[r2SCAN meta-GGA] EuIr2Si2 (space group I4/mmm, tetragonal): unscreened free-carrier plasma energy ħω_p = 3.23 eV, unscreened plasma energy (minimum over polarisation directions) = 2.73 eV, ħω of the lowest plasmon = 16.92 eV, solar absorptance αs (opaque) = 48 %, T_vis of a 10 nm film = 33 %, width of the photon-energy range with hyperbolic dispersion = 0.00 eV [experiment: plasma energy = 3 eV (single crystal, infrared reflectivity)]
[rSCAN] Sr4As2HBr (space group R-3m, rhombohedral): ΔEf = -1.42 eV/atom
[r2SCAN meta-GGA] NdMgSi2 (space group I41/amd, tetragonal): wavelength at the reflectance minimum = 440 nm, reflectivity at the bottom of the spectral dip = 50 %
[r²SCAN+rVV10] V2PTe2 (space group R-3m, rhombohedral): DOS at the Fermi level (SOC included) = 0.39 per eV per atom
[r2SCAN meta-GGA] LaCu4GeP2 (space group P4/nmm, tetragonal), neutral La vacancy, La-rich chemical potentials: energy of formation with atoms fixed at their unrelaxed positions = 3.85 eV, change in net magnetic moment = 0.0 μ_B
[Stillinger-Weber (force field)] Cd2Hg4STe5 (space group P3m1, trigonal), +1% strain applied along the [1-100] axis: wavenumber of the lowest-lying optical phonon at the Brillouin zone centre (negative if imaginary) = 20.56 1/cm
[r²SCAN+U shifted to the HSE06 gap] MnGaNbO6 (space group P42nm, tetragonal): n(E ⊥ c) at 589 nm = 2.49, refractive index nc at 589 nm = 2.63
[GGA-PBEsol] Cd3HgZn4Se8 (space group R3m, rhombohedral), at 3 GPa: computed direct band gap = 0.200 eV
[GGA-PBEsol] HgGa4As4S(11-20) surface (space group R3m, rhombohedral), d_slab = 6.0 Å: conduction band minimum below the vacuum level = 4.70 eV
[r²SCAN+rVV10 with HSE06 band edges] pyrite CoS2 (100) contact on monoclinic InGa3N4 (010) [wurtzite (11-20)] (remark: this method failed a lab check: a barrier's change between two metals on one substrate): n-type barrier height = 0.51 eV, p-type barrier height = 1.68 eV
[r²SCAN+rVV10] Ag2HgGeTe4 (space group I-42m, tetragonal): electric field gradient Vzz at Ag = -2.12 ×10²¹ V/m², ηQ(Ag) = 0.00, electric field gradient Vzz at Te = 44.6 ×10²¹ V/m², ηQ(Te) = 0.66
[r²SCAN+rVV10] Rb2ZrAs2 (space group Ibam, orthorhombic): ΔEf = -0.85 eV/atom